BaCa2LaCu (P4/mmm) by r²SCAN => La–Cu nearest-neighbor distance 2.81 Å, Ca–Cu nearest-neighbor distance 2.97 Å, Ba–Ca nearest-neighbor distance 4.09 Å
In2SbP (I-42d), (101) slab, half a layer of Sb termination above In, from the bulk band edges by HSE06 => E_vac − E_VBM 4.76 eV
rock salt thorium(IV) carbide (Fm-3m) by PBEsol => bulk modulus B 140 GPa; vs experiment: bulk modulus 109 GPa
Mg6RhCu2 (P-3m1) by r²SCAN => 450 nm reflectance 71 %, 550 nm reflectance 72 %, 633 nm reflectance 72 %, 650 nm reflectance 71 %
ScZrCu2 (Cmcm) by r²SCAN => average QTAIM charge of Sc 1.44 e, average QTAIM charge of Zr 1.28 e, average QTAIM charge of Cu -1.36 e
Y2GeNbN5 (Cmc21), p-type carriers by HSE06 with spin–orbit coupling => max. power factor/τ (T = 300 K) 5.2 ×10¹⁰ W/(m K² s), max. power factor/τ (T = 600 K) 15 ×10¹⁰ W/(m K² s), max. power factor/τ (T = 900 K) 25 ×10¹⁰ W/(m K² s)
PtCo3Ni (R3m), uniaxial ε_[010] = +1.5%, ε_⊥ = 0 by r²SCAN => density of states N(E) averaged over approximately E_F ± 0.2 eV 0.963 states/eV per atom, spin polarization ratio near the Fermi energy -71.12 %, largest local magnetic moment (spin contribution) 1.973 μB
Cs2PdAt6 (Fm-3m) by r²SCAN+rVV10 => interband ε_2 averaged over 800–2500 nm 11
MgMnSiO5 (P-1) by r²SCAN+U and HSE06 => wavenumber ν̃ of the most intense IR line 625 cm⁻¹, absolute infrared intensity of the most intense band 1146 km/mol, total integrated IR intensity 9034 km/mol, highest polar longitudinal optical phonon frequency 1032 cm⁻¹
Y3CoZn (P-1) by r²SCAN => elastic stiffness constant C45 -3.8 GPa, elastic stiffness constant C46 0.6 GPa, elastic stiffness constant C56 -2.4 GPa
Sr4Ag3Zn (Pmm2) by r²SCAN => mean atoms-in-molecules (AIM) basin volume for Sr 23.9 Å³, mean atoms-in-molecules (AIM) basin volume for Ag 40.1 Å³, mean atoms-in-molecules (AIM) basin volume for Zn 37.1 Å³
Bi2O2(TeO3) (Aem2) by r²SCAN => atomic volume 16.8 Å^3/atom; vs experiment: volume 16.48 Å³/atom (diffraction)
Sr2MnUO6 (P21/c), absolute temperature 600 K by r²SCAN+U => lattice thermal conductivity along the a axis within a single 100 nm grain 1.6 W/(m K), lattice thermal conductivity κ_L of an individual 100 nm crystallite along the b axis 1.5 W/(m K), intragranular κ_lat along the c axis (grain size 100 nm) 1.6 W/(m K)
FeGa2VO6 (C2/c) by r²SCAN+U => m_e* 5.70 m₀
D024 ZrPd3 by PBEsol => atomic volume 15.6 Å^3/atom; vs experiment: volume 15.74 Å³/atom (diffraction)
CrOF (P21/m) by r²SCAN+U => E_hull 93 meV per atom, volumetric mass density 4.00 g/cm3